Calculated properties

formula  space group  case  functional  ΔH_f [eV atom⁻¹]  experimental value
Y0.667In5.333WO12  R-3  configurationally random alloy  DFT-r2SCAN  -2.12  -
CaRhNiGa2  I-4m2  -  r2SCAN+rVV10  -0.60  -
Al5LaPd2  Immm  -  DFT-r2SCAN  -0.76  -
NdNi2O6Sb  Pnma  -  r2SCAN+U+rVV10  -2.10  -
L12 Pd3V  -  -  r2SCAN-L  -0.21  -
C6H12S2  P-1  -  rVV10  -0.17  -
HoLi3Se6Tb2  C2/m  -  DFT-r2SCAN  -1.96  -
As3Be4Cs  P4/mmm  -  DFT-r2SCAN  -0.36  -
LiOPuTe  P4/nmm  -  DFT-r2SCAN  -2.24  -
CrNa3O4  P21  -  r2SCAN+U  -1.96  -
BaTe4O9  C2/c  -  DFT-PBE  -1.34  -
Ag2CuRuO4  P2/m  -  r2SCAN+U  -0.76  -
La8NiAg2  C2/m  -  DFT-r2SCAN  -0.13  -
YBCO (Ba2YCu3O7)  -  -  B3LYP  -1.99  formation enthalpy = -2660 kJ/mol (solution calorimetry)
NaCl-type GaTe  -  -  r2SCAN+rVV10  -0.23  GaTe (C2/m): formation enthalpy = -78.8 kJ/mol (298 K, calorimetry)
Sc3RhCu  Cmcm  -  DFT-r2SCAN  -0.51  -